Computed values

## BiZn2O2(PO4) (Pnma)
r2SCAN meta-GGA results
m_h* along b: 0.61 m0
hole effective mass along the c axis: 3.4 m0
m_h* along a: 5.6 m0

## Na2PuBr6 (Pnnm)
r2SCAN+rVV10 results
magnetization M: 0.4 μB per atom

## ZrPd4Zn5 (110) (P4/mmm), 6.5 Å thick
GGA-PBEsol results
surface energy: 1.5 J m⁻²

## K4Cu3CdF12 (Im-3m)
r2SCAN meta-GGA results
magnetisation μ_0M: 0.13 T
spin polarization of the density of states at the Fermi level: -100 %

## La2IrAgIn (P21/m)
r2SCAN meta-GGA results
NN Ir–In separation: 2.73 Å
NN La–Ir separation: 2.88 Å
NN Ag–In separation: 2.93 Å

## BN (Fmm2), strained +2.25% in shear between [001] and [100]
DFT-LDA results
remark: without LO-TO splitting
maximum zone-center phonon frequency (no LO-TO splitting): 1392 cm-1
measured: unstrained BN (hexagonal, AA' stacking, P63/mmc): highest zone-centre phonon = 1366 cm⁻¹ (Raman spectroscopy)

## TiIBr2 (Amm2)
r2SCAN+U+rVV10 shifted to the HSE06 gap results
calculated absorption onset energy minus bandgap: 0.03 eV
absorption threshold for vertical transitions at α = 10 μm⁻¹: 2.92 eV
α_dir(589 nm): 0.00 per μm
ideal solar cell efficiency for a 0.5 μm thick absorber with direct absorption only: 13.1 %

## HfCuGe (I4/mmm)
r2SCAN meta-GGA results
per-axis rms displacement of Hf atoms from equilibrium at 0 K: 0.029 Å
per-axis rms displacement of Cu atoms from equilibrium at 0 K: 0.044 Å
per-axis rms displacement of Ge atoms from equilibrium at 0 K: 0.036 Å

## Ti3Cu (Pm-3n), cell parameters taken from Ti3Pd
r2SCAN meta-GGA results
nearest-neighbor distance averaged over all atoms: 2.598 Å
average distance from the Cu site to its 12 nearest neighbors: 2.821 Å

## SnGe2Se3 (P3m1)
r2SCAN+rVV10 results
bulk modulus: 38 GPa

## trigonal PtSe2(0001)/orthorhombic Bi2O2S(110) interface
r2SCAN+rVV10 results
remark: this method failed a lab check: work of separation
work of separation (WoS): 0.34 J m⁻²

## Fe3GaSi2 (P6/mmm)
r2SCAN meta-GGA results
magnetization M: 0.0 μB per atom

## a-Ti0.63W0.23B0.14
r2SCAN meta-GGA results
remark: a learned potential made the glass; some cells are partly ordered
harmonic phonon specific heat at 500 K: 0.322 J/g·K
harmonic phonon specific heat at 600 K: 0.327 J/g·K

## AuGe2SiP4 (Fmm2)
r2SCAN meta-GGA results
bulk modulus: 79 GPa

## orthorhombic IrGe(011)/monoclinic Nb2O5(100) interface
r2SCAN+rVV10 results
remark: this method failed a lab check: work of separation
work of separation (WoS): 0.77 J m⁻²

## Sr2IrAu3Sn4 (P-4m2)
r2SCAN meta-GGA results
interband contribution to ε_2 at 3 eV: 10
interband contribution to ε_2 at 5 eV: 6.4

## Ta2AlCo5 (C222), ε = +2.4% along [100], all other strain components zero
EAM (force field) results
lowest ω_opt(Γ) (< 0 if imaginary): 57.74 cm-1

## tetragonal zircon BiVO4, electrons in the conduction band
r2SCAN + SOC results
Seebeck coefficient at 600 K and a carrier concentration of 1e+18 cm⁻³: -748 μV K⁻¹
Seebeck coefficient at 600 K and a carrier concentration of 1e+19 cm⁻³: -550 μV K⁻¹
Seebeck coefficient at 600 K and a carrier concentration of 1e+20 cm⁻³: -352 μV K⁻¹
Seebeck coefficient at 600 K and a carrier concentration of 1e+21 cm⁻³: -155 μV K⁻¹

## Mg2Te3O8 (C2/c)
r2SCAN meta-GGA results
isochoric specific heat capacity (298 K): 0.441 J/g·K

## half-Heusler TiCoAs (F-43m), temperature: 300, bands: hse06, carriers: holes, doping: 19
phonons at Γ and the response to a field (r2SCAN) results
static dielectric constant used in AMSET: 28.1
polar phonon effective energy ħω_eff: 44 meV

## La3Rh2Zn9 (Immm)
r2SCAN meta-GGA results
partial DOS of La 5d states at E_F per eV and La atom: 0.96
partial DOS of La 4f states at E_F per eV and La atom: 0.10
partial DOS of Rh 4d states at E_F per eV and Rh atom: 0.47
partial DOS of Zn 3d states at E_F per eV and Zn atom: 0.010

## LiTlZnSe2 (C2/m)
HSE06 hybrid DFT results
calculated band gap: 2.1 eV

## NdPd2Si (Pnma)
r2SCAN meta-GGA results
phonon energy at 50% accumulation of the 77 K electrical resistivity: 9.2 meV

## Ba2HOAt (C2/m)
r2SCAN+rVV10 results
splitting of the top two valence bands: 0.12 eV